{"formula": "orthorhombic GaTl3O4Cl4", "sg": "No. 42", "xc": "SCAN+rVV10", "formation enthalpy [eV per atom]": -1.0}
{"formula": "monoclinic NaHClBr", "sg": "No. 8", "case": "+1.5% biaxial (100) strain at constant perpendicular cell length", "xc": "DFT-r2SCAN", "softest optical mode frequency at q = 0 (negative if unstable) [cm⁻¹]": 67.01, "⟨ε∞⟩": 2.396, "direction-averaged n(0)": 1.548}
{"formula": "monoclinic LuBaLiS3", "sg": "No. 12", "xc": "DFT-HSE06", "computed energy gap [eV]": 2.6}
{"formula": "tetragonal GaIn4As2Sb3(100) slab", "sg": "No. 119", "case": "film thickness 4.4 Å", "xc": "DFT-HSE06", "conduction band minimum below the vacuum level [eV]": 4.0}
{"formula": "cubic Zn7MgSe8", "sg": "No. 216", "xc": "DFT-r2SCAN", "temperature derivative of the energy gap at 300 K [meV/K]": -0.42, "zero-point renormalization of the band gap [meV]": -88, "total bandgap shift (zero-point + thermal) at 300 K [meV]": -177, "thermal shift of the energy gap on going from 0 to 300 K [meV]": -89, "⟨ε∞⟩": 6.10}
{"formula": "tetragonal RuV8", "sg": "No. 139", "case": "Ru-99 Mossbauer data", "xc": "DFT-r2SCAN", "Ru Mössbauer isomer shift with respect to ruthenium metal [mm/s]": 0.21, "e²qQ for Ru [mm/s]": 0.33, "Ru-site Vzz [×10²¹ V/m²]": 4.25, "EFG asymmetry (Ru)": 0.00}
{"formula": "orthorhombic Li4Br3Cl", "sg": "No. 31", "xc": "DFT-r2SCAN", "convex hull distance ΔE_hull [meV/atom]": 2, "cohesive energy Ec [eV per atom]": 3.27, "density [g/cm³]": 2.64}
{"formula": "orthorhombic CoZr2N", "sg": "No. 63", "xc": "DFT-r2SCAN", "N(EF) [per eV per atom]": 0.41}
{"formula": "LaB2C", "sg": "R-3m", "xc": "DFT-r2SCAN", "average Bader volume of La [Å3]": 19.8, "average Bader volume of B [Å3]": 8.6, "average Bader volume of C [Å3]": 14.8}
{"formula": "tetragonal Sn2In2Pd", "sg": "No. 141", "xc": "DFT-r2SCAN", "N_4d(EF) of Pd in states/(eV·Pd atom)": 0.22, "N_5s(EF) of In in states/(eV·In atom)": 0.16, "N_5p(EF) of In in states/(eV·In atom)": 0.31, "N_5s(EF) of Sn in states/(eV·Sn atom)": 0.12, "N_5p(EF) of Sn in states/(eV·Sn atom)": 0.37}
{"formula": "monoclinic GaAlIn2SSe3", "sg": "No. 8", "xc": "HSE06+D3", "computed energy gap [eV]": 2.0}
{"formula": "Cu(111)/rock salt-structured TaC(001) stack", "xc": "r²SCAN+rVV10", "interfacial cleavage energy [J/m2]": 2.53, "min(W_sep, 2γ_metal) [J/m2]": 2.53, "contact angle (CA) [degrees]": 68.7, "interface spacing [Å]": 2.27}
{"formula": "triclinic C6H3CsN2O6", "sg": "No. 2", "xc": "r²SCAN+rVV10", "electron occupation of the 2p subshell per nitrogen atom": 1.9, "barycentre of the filled part of the N 2p band referenced to the valence band edge Ev [eV]": -8.17, "electron occupation of the 1s subshell per hydrogen atom": 0.6, "barycentre of the filled part of the H 1s band referenced to the valence band edge Ev [eV]": -6.70}
{"formula": "tetragonal In2CuAgS4", "sg": "No. 121", "xc": "r²SCAN + SOC", "remark": "The undoped crystal's own electrons and holes change the coefficient by 10 μV/K or more up to 10¹⁹ per cm³ at 600 K and up to 10²⁰ at 900 K, and the second set's often at heavier doping and lower temperature too. Those values, of which some even have their sign reversed, hang on the gap, and on giving electrons and holes the same relaxation time. r2SCAN usually makes a gap too narrow. HSE06 gives these bands a gap of 1.09 eV", "electrical conductivity per relaxation time σ/τ of the undoped material at 300 K [×10¹⁸ per Ω m s]": 0.0051, "electrical conductivity per relaxation time σ/τ of the undoped material at 600 K [×10¹⁸ per Ω m s]": 0.25, "electrical conductivity per relaxation time σ/τ of the undoped material at 900 K [×10¹⁸ per Ω m s]": 1.1}
{"formula": "tetragonal Ga3CuCe", "sg": "No. 107", "xc": "DFT-r2SCAN", "magnetic moment per atom [μB per atom]": 0.0, "expt.": "Ga3CuCe (tetragonal BaAl4-type, Cu/Ga disordered, I4/mmm): saturation moment per atom = 0.28 μB (single crystal, 2 K, SQUID magnetisation)"}
{"formula": "tetragonal InAu6Pd", "sg": "No. 139", "xc": "PET-OMat-S (machine-learned potential)", "softest optical mode frequency at q = 0 (negative if unstable) [cm⁻¹]": 42.48}
{"formula": "Cs4HClBr2", "sg": "P2/m", "xc": "DFT-HSE06", "remark": "doubtful", "conduction-band effective mass [mₑ]": 0.66}
{"formula": "glassy Si0.68La0.26B0.06O0.826N0.676", "xc": "r²SCAN+rVV10", "remark": "a learned potential made the glass", "specific heat capacity in the harmonic approximation at 500 K [J/g·K]": 0.640, "specific heat capacity in the harmonic approximation at 600 K [J/g·K]": 0.678}
{"formula": "monoclinic HfAsO4F", "sg": "No. 12", "case": "negative charge carriers (e⁻)", "xc": "HSE06 + SOC", "maximum power factor per unit relaxation time (PF/τ) for Seebeck magnitudes ≥ 100 μV/K at 300 K [×10¹⁰ W/(m K² s)]": 9.7}
{"formula": "monoclinic TiCuTeO6", "sg": "No. 15", "xc": "r²SCAN+U", "convex hull distance ΔE_hull [meV/atom]": 67, "density [g/cm³]": 5.47, "spin-orbit-corrected formation energy per atom [eV per atom]": -1.715}
{"formula": "BaCd2As2", "sg": "I4/mmm", "xc": "r²SCAN+rVV10", "modulus of rigidity [GPa]": 21, "E [GPa]": 55}
{"formula": "orthorhombic W3NbNa2K2O12", "sg": "No. 25", "xc": "r²SCAN+U", "K-site Vzz [×10²¹ V/m²]": 0.15, "EFG asymmetry (K)": 0.09, "K quadrupolar coupling constant CQ (absolute value) [MHz]": 0.222, "position of the highest-frequency peak in the potassium NQR spectrum [MHz]": 0.111, "Na-site Vzz [×10²¹ V/m²]": 0.07, "EFG asymmetry (Na)": 0.77}
{"formula": "TaV2Si6", "sg": "C222", "case": "at 2.5 GPa", "xc": "DFT-PBEsol", "mean atomic volume [Å^3/atom]": 13}
{"formula": "orthorhombic Pt3Nb5", "sg": "No. 65", "xc": "DFT-r2SCAN", "N_4d(EF) of Nb in states/(eV·Nb atom)": 0.76, "N_5d(EF) of Pt in states/(eV·Pt atom)": 0.34}
{"formula": "CdZn3O4", "sg": "Pmn21", "xc": "DFT-HSE06", "computed lowest direct bandgap [eV]": 1.99, "expt.": "CdZn3O4 (alloy, P63mc): band gap = 2.46 eV (film, near-band-edge luminescence)"}
{"formula": "Ti2ZnAl3", "sg": "Cmmm", "xc": "DFT-r2SCAN", "ratio of absorption cross-section to particle volume for a small sphere suspended in water at wavelengths of 400 to 700 nm [μm²/μm³]": 16, "ratio of absorption cross-section to particle volume for a small sphere suspended in water at wavelengths of 700 to 1350 nm [μm²/μm³]": 5.1}
{"formula": "rhombohedral CH2CoO3", "sg": "No. 148", "xc": "r²SCAN+U+rVV10", "Pugh's ductility index (B/G)": 1.43, "speed of longitudinal sound waves [km/s]": 4.08, "transverse sound velocity [km/s]": 2.45, "average sound speed v_avg [km/s]": 2.71, "Debye temperature (ΘD) [K]": 368, "amorphous limit of the lattice thermal conductivity [W m-1 K-1]": 1.0}
{"formula": "Fe2PtAu", "sg": "Pmmm", "xc": "r²SCAN + SOC", "magnetic polarization J (spin only) [T]": 1.35}
{"formula": "PtTe(0001) (R-3m) on HfO2(10-1) (P2_1/c)", "xc": "r²SCAN+rVV10", "shortest interatomic distance across the interface [Å]": 2.73, "dipole potential step across the interface [eV]": -0.42}
{"formula": "CuAl2(110) (I4/mcm) on PaAs(100) (Fm-3m)", "xc": "r²SCAN+rVV10", "work of separation (WoS) [J/m2]": 2.00, "shortest interatomic distance across the interface [Å]": 2.45, "V_CPD [eV]": 1.14}
{"formula": "tetragonal NaTaO3", "sg": "P4/mbm", "xc": "DFT-r2SCAN", "Bader partial charge averaged over Na sites [e]": 0.90, "Bader partial charge averaged over Ta sites [e]": 3.06, "Bader partial charge averaged over O sites [e]": -1.32}
{"formula": "tetragonal Al4Si", "sg": "No. 87", "xc": "DFT (LDA)", "mean atomic volume [Å^3/atom]": 15}